DFT results

[r2SCAN+rVV10] a-B10C76H14 (at.%, density 1.926 g/cm³) (remark: a learned potential made the glass): Cahill-Pohl lower limit to the thermal conductivity at room temperature = 1.8 W m-1 K-1, Cahill–Pohl κ_min in the high-temperature limit = 3.0 W m-1 K-1, longitudinal sound speed cL = 10.7 km s⁻¹, transverse sound velocity vt = 6.13 km s⁻¹
[HISS+SOC] BaBi2ZrO6 (R-3), at 3 GPa: calculated smallest direct gap = 4.098 eV
[DFT-r2SCAN] SrGa2Sn4 (Cmmm, orthorhombic): hyperbolic bandwidth = 0.00 eV, mean ε2 over 800–2500 nm (interband only, no Drude term) = 44
[DFT-r2SCAN] Ti13Ir8Al9 (R3m, rhombohedral): average volume per atom = 15.5 Å3/atom
[DFT-r2SCAN] WPd5Cu4 (P4/mmm, tetragonal): ε2 at 3 eV excluding the intraband (Drude) term = 14, ε2 at 5 eV excluding the intraband (Drude) term = 6.3
[DFT-r2SCAN] LaPdGa (Pnma, orthorhombic), (100) facet, terminated by Pd over Ga: half the trace of the surface stress tensor (tensile positive) = 0.5 N/m
[r2SCAN+U] Mg8Ni3O12 (P3_112, trigonal), temperature: 300: 4-phonon to total scattering rate ratio τ_4ph⁻¹/τ_tot⁻¹ for heat-carrying modes (phonon BTE, r2SCAN+U, 300 K) = 6.8 %, thermal-conductivity-weighted median phonon mean free path Λ50 at room temperature (Boltzmann transport, r2SCAN with Hubbard U) = 20.4 nm
[r2SCAN+U+rVV10] FeSCl7 (P2_1/c, monoclinic): formation energy per atom = -0.61 eV per atom
[DFT-r2SCAN] K3NpO4(OH)2·2H2O (P21/c), at 300 K: κL along b in a single 100 nm grain = 0.89 W m-1 K-1, lattice contribution to the thermal conductivity along c within one grain of size 100 nm = 1.0 W m-1 K-1
[r2SCAN+rVV10] bilayer As2O3 (remark: this method failed a lab check: normal stiffness): normal stiffness = 62.5 GPa/nm
[DFT-r2SCAN] Rh2CuIn (P4/mmm, tetragonal): average partial charge on rhodium by Bader partitioning = -0.45 e, average partial charge on copper by Bader partitioning = 0.19 e, average partial charge on indium by Bader partitioning = 0.71 e
[r2SCAN+SOC] NbMnIr6 (P-6m2, hexagonal): orbital magnetic moment of manganese with spins along [120] = 0.074 Bohr magnetons, manganese orbital moment m_orb for S ∥ a = 0.071 Bohr magnetons
[r2SCAN+D4] RbBe2F5 (C2, monoclinic), strained +4.5% in shear between [010] and [100]: lowest zone-center optical phonon frequency (negative if imaginary) = 60.73 cm⁻¹, mean high-frequency relative permittivity = 1.855, polarization-averaged long-wavelength refractive index = 1.362; vs measured: unstrained RbBe2F5 (phase not stated): refractive index 1.332 (mean index)
[DFT-HSE06] Eu2MgNpO6 (P-1, triclinic): calculated smallest direct gap = 0.20 eV
[r2SCAN+rVV10] C6H5CuN4O2S (P2_1/c, monoclinic): shear modulus of elasticity = 8.5 GPa, E = 22.3 GPa, Poisson ratio = 0.31, D_calc = 2.13 g/cm^3, bulk modulus (K) = 15.5 GPa, universal elastic anisotropy (AU) = 4.3
[DFT-r2SCAN] Zr2NiP (P2_1/m, monoclinic), one nickel and one zirconium atom with their lattice sites swapped, charge: 0: close anti-site pair energy = 4.65 eV
[r2SCAN+rVV10] ScP3N6 (Pca2_1, orthorhombic), non-spin-polarized: D_calc = 3.17 g/cm^3, atomization energy per atom = 5.35 eV per atom
[DFT-r2SCAN] Nb2Fe3Ir (P6_3/mmc, hexagonal): average partial charge on niobium by Bader partitioning = 1.02 e, average partial charge on iron by Bader partitioning = -0.10 e, average partial charge on iridium by Bader partitioning = -1.73 e
[r2SCAN+U] Ni5(Se2O5)2(HSeO3)2Cl4 (C2/c, monoclinic): calculated smallest direct gap = 3.36 eV
[DFT-r2SCAN] Hf6Ga2As (P-62m, hexagonal): average volume per atom = 19.5 Å3/atom
[rev-vdW-DF2] ordered Pd5Zn0.5Hg0.5 (C2/m, monoclinic): electronic DOS in a window of about ±0.4 eV centered on the Fermi energy = 1.197 states/eV per atom
[r2SCAN+U] Mn3(PO4)2 (P2_1/c, monoclinic), (011) facet: E_ads(H2O) on a metal or metalloid ion = -1.14 eV, E_ads(CO) on a metal or metalloid ion = -0.53 eV, ΔΔE_ads(CO − H2O) at a metal/metalloid ion site = 0.61 eV
[DFT-r2SCAN] Ti6O11(OH)2 (C2/m, monoclinic): average partial charge on titanium by Bader partitioning = 2.34 e, average partial charge on oxygen by Bader partitioning = -1.18 e, average partial charge on hydrogen by Bader partitioning = 0.64 e
[DFT-r2SCAN] Lu2ScZrP4 (P2/m, monoclinic): formation energy per atom = -1.73 eV per atom
[r2SCAN+rVV10] TcGa2Ge (Cmce): average volume per atom = 18.1 Å3/atom
[r2SCAN+SOC] Ga3AlNP3 (Pmm2, orthorhombic), indium-on-gallium substitution (In_Ga) (site 3 of 3), 1 in every 12 substituted: energy of substitution = 0.72 eV
[DFT-r2SCAN] Rh4PdPt5 (P4/mmm, tetragonal) (remark: metallic, and in good metals electrons carry most of the heat): bulk/shear modulus ratio = 2.34, vl = 4.77 km s⁻¹, shear wave velocity = 2.49 km s⁻¹, average sound velocity = 2.78 km s⁻¹, θD = 338 K, κL,min = 0.90 W m-1 K-1
[BEEF-vdW] double perovskite La2ZnTiO6, (010) facet, slab thickness = 8.4 Å (remark: doubtful: it includes the strain energy of another functional's geometry): γ_surf = 0.97 J/m^2
[r2SCAN+rVV10] C9H19AlN2 (Pmmn, orthorhombic): distance to the convex hull = 139 meV atom⁻¹, atomization energy per atom = 4.28 eV per atom, D_calc = 1.17 g/cm^3
[DFT-HSE06] Li4Ca2MgSi2N6 (C2/m, monoclinic), (001) facet, terminated by Li2Si over N, from the bulk band edges: surface electron affinity (EA) = -0.52 eV
[DFT-r2SCAN] Sr2Ag3Sn2 (C2/m, monoclinic): hyperbolic bandwidth = 0.00 eV, mean ε2 over 800–2500 nm (interband only, no Drude term) = 24
[LC-ωPBE] RbSn2Br5 (I4/mcm, tetragonal), geometry: r2SCAN-rVV10: calculated smallest direct gap = 7.76 eV; vs measured: optical gap 3.08 eV (powder, 295 K, diffuse reflectance)